DFT results

formula	symmetry	case	theory	remark	result	observed
SrGeTeO6	P312, trigonal	conduction-band electrons	r2SCAN + spin-orbit coupling	-	Seebeck coefficient at 900 K (doping 1e+18 per cm³) -547 μV/K; Seebeck coefficient at 900 K (doping 1e+19 per cm³) -350 μV/K; Seebeck coefficient at 900 K (doping 1e+20 per cm³) -167 μV/K	-
WRuCo2	P4/mmm, tetragonal	-	optB88-vdW	-	volume 12.5 Å³/atom	-
K2ThBr6	P21/c, monoclinic	-	r2SCAN+rVV10	-	formation energy -2.00 eV/atom	-
Ni7Pd	P-6m2, hexagonal	-	r2SCAN meta-GGA	-	mean Bader charge (Ni) 0.05 e; mean Bader charge (Pd) -0.38 e	-
BaGdAgSe2S	Cmcm, orthorhombic	-	HSE06 hybrid DFT	-	calculated least direct gap 2.60 eV	-
delafossite cuprous chromite	-	temperature: 600 K	r2SCAN+U	-	frequency below which heat is carried (50%) 130 cm-1; frequency below which heat is carried (90%) 276 cm-1	-
SrO3	Aea2, orthorhombic	-	r2SCAN meta-GGA	-	energy above hull 71 meV/atom; cohesive energy 4.09 eV/atom; density 3.95 g/cm³	-
ZnGa3ON3	P1, triclinic	carbon-on-nitrogen substitution (CN), 1a site at (0.49, 0.5, 0.19)	r2SCAN with HSE06 band edges	-	zero phonon line (electron capture at charge 0) 1.61 eV; relaxation energy (electron capture at charge 0) 0.26 eV; mean phonon energy (electron capture at charge 0) 66 meV; lower bound on the Huang Rhys factor (electron capture at charge 0) 4.0; classical barrier to nonradiative capture (electron capture at charge 0) 1.73 eV; emission peak if radiative (electron capture at charge 0) 1.34 eV	-
R3m Ga3PO7(11-20)/F-43m SiC(100)	-	-	r2SCAN+rVV10	-	work of separation 3.32 J/m²; shortest distance across 1.59 Å; interface dipole 0.11 eV	-
CuSc6Se5	C2/m, monoclinic	-	r2SCAN meta-GGA	-	width of hyperbolic range 0.00 eV; mean interband ε2 from 800 to 2500 nm 23	-
ZnAlAsS	R3m, rhombohedral	-	r2SCAN meta-GGA	-	strongest Raman line 226 cm-1; strongest Raman line percent of area 32; strongest Raman line efficiency 200 ×10⁻⁹ per cm per sr; total Raman efficiency 640 ×10⁻⁹ per cm per sr; mean electronic permittivity 6.76	-
La2Pd2Cu	C2/m, monoclinic	-	r2SCAN meta-GGA	-	mean Bader basin volume (La) 23.2 Å³; mean Bader basin volume (Pd) 26.1 Å³; mean Bader basin volume (Cu) 18.1 Å³	-
Nb2W3	I4/mmm, tetragonal	-	r2SCAN+rVV10	-	shear modulus 103 GPa; Young's modulus 272 GPa	-
Ca4MgAg3	P4/mmm, tetragonal	-	r2SCAN meta-GGA	-	volume 26.4 Å³/atom	-
YRh2In2	P21/m, monoclinic	-	r2SCAN meta-GGA	-	reflectance (450 nm) 45 %; reflectance (550 nm) 50 %; reflectance (633 nm) 53 %; reflectance (650 nm) 54 %	-
C13H12O6	P21	-	r2SCAN+rVV10	-	distance to the next valence band 0.00 eV	-
Ca2Ga2Si	C2/m, monoclinic	-	r2SCAN meta-GGA	-	volume 23.2 Å³/atom	-
Rb2Cd2TeSe2	C2/m	-	r2SCAN+rVV10	-	electrons per atom (filled shells, Rb 4p) 6.0; band centre from the valence band top (filled shells, Rb 4p) -11.72 eV; electrons per atom (filled shells, Cd 4d) 10; band centre from the valence band top (filled shells, Cd 4d) -8.96 eV; electrons per atom (filled shells, Te 5s) 1.8; band centre from the valence band top (filled shells, Te 5s) -10.33 eV	-
PtAu2F8	P-1, triclinic	-	r2SCAN+rVV10	-	mean Bader charge (Pt) 2.05 e; mean Bader charge (Au) 1.17 e; mean Bader charge (F) -0.55 e	-
I41md TaP(001)/Pm-3m BaSnO3(110), fit 3	-	-	r2SCAN+rVV10	-	shortest distance across 1.84 Å; interface dipole 0.590 eV	-
Ag2InAlTe4	I-4	(110) surface, ending in Te over AgIn, from the bulk band edges	r2SCAN+rVV10	-	surface ionization energy 5.29 eV	-
rock-salt sodium fluoride	Fm-3m, cubic	-	r2SCAN, at 300 K with vibrations	-	volume 12.5 Å³/atom	volume 12.49 Å³/atom (341 K, diffraction)
Ag7Cu	Fmmm	-	r2SCAN meta-GGA	-	density of states within about 0.2 eV of the Fermi level 0.262 states/eV per atom; shear modulus (Hill average) 28.74 GPa; Young's modulus (Hill average) 79.19 GPa; Poisson's ratio (Hill average) 0.378; longitudinal speed of sound in a polycrystal 3.782 km/s; transverse speed of sound in a polycrystal 1.676 km/s	-
MgNi2In	P4/mmm, tetragonal	-	r2SCAN meta-GGA	-	resistivity times mean free path along worst axis 8.43 ×10⁻¹⁶ Ω m²	-
SrGaBi2	P4/nmm, tetragonal	-	r2SCAN+rVV10	-	plasma frequency 5.44 eV; rms Fermi velocity 11.0 ×10⁵ m/s; resistivity times mean free path 19.5 ×10⁻¹⁶ Ω m²; lowest plasma frequency 0.57 eV; highest plasma frequency 6.65 eV; resistivity times mean free path along best axis 13.0 ×10⁻¹⁶ Ω m²	-
Ni3Pt	Pnma	-	r2SCAN meta-GGA	-	states at Fermi level with spin-orbit coupling 0.78 per eV per atom; cohesive energy with spin-orbit coupling 4.77 eV/atom	-
InGaZnO4	P2/m	Mg on Zn's site next to a vacancy of O, an ordered alloy	HSE06 hybrid DFT	shallow levels aren't counted	highest stable charge 2 e; lowest stable charge 0 e	-
SrScAsH2	Cmcm	-	r2SCAN meta-GGA	-	reflectance (450 nm) 37 %; reflectance (550 nm) 34 %; reflectance (633 nm) 30 %; reflectance (650 nm) 30 %	-
FrPb2F5	I4/mmm, tetragonal	-	r2SCAN+rVV10	-	energy above hull 25 meV/atom; density 7.97 g/cm³; formation energy with spin-orbit coupling -2.555 eV/atom	-
K2OsCOBr5	Pnma	-	r2SCAN+rVV10	-	bulk modulus 17 GPa	-
C8H16Cl2S2Se	C2/c, monoclinic	-	r2SCAN+rVV10	-	field gradient Vzz (Cl) 19.1 ×10²¹ V/m²; field gradient's asymmetry (Cl) 0.19; quadrupole coupling size (Cl) 37.7 MHz; highest NQR line (Cl) 19.0 MHz	-
R3c LiTaO3(11-20) contacted by I4/mmm TiH2(112)	-	-	r2SCAN+rVV10 with HSE06 band edges	this method failed a lab check: a barrier's change between two metals on one substrate	electron barrier 0.46 eV; hole barrier 4.78 eV	-